## BaO4 (space group P-1)
PBE0 results
mean atomic volume: 17.8 Å^3/atom

## Ge5Si3C6 (space group Cm), -2% biaxial strain in the (001) plane
PET-OMat-S (machine-learned potential) results
mean atomic volume: 12.7 Å^3/atom

## L12 Ir3Sc (space group Pm-3m)
r²SCAN results
mean atomic volume: 15.0 Å^3/atom

## La2S2Se (space group Immm)
PBEsol results
mean atomic volume: 32.2 Å^3/atom

## W2HfN (space group P4/nmm)
OFR2 results
mean atomic volume: 13.7 Å^3/atom

## CuYPbO3 (space group Cmcm)
r²SCAN results
mean atomic volume: 16.2 Å^3/atom

## PdV3N (space group Pm-3m)
PBEsol results
mean atomic volume: 11.8 Å^3/atom

## Rb4AsCl (space group I41/amd)
r2SCAN+rVV10 results
mean atomic volume: 42.8 Å^3/atom

## B0.067Al0.933N (space group P63mc), configurationally random alloy
r²SCAN results
mean atomic volume: 10.1 Å^3/atom

## IrO2 (space group Pa-3)
r²SCAN results
mean atomic volume: 9.7 Å^3/atom
experiment: IrO2 (P42/mnm): volume = 10.68 Å³/atom (diffraction)

## OsUBa2O8 (space group P-1)
r²SCAN results
mean atomic volume: 18.2 Å^3/atom

## Ti2Fe2O7 (space group C2/m)
HSE06 results
mean atomic volume: 12.2 Å^3/atom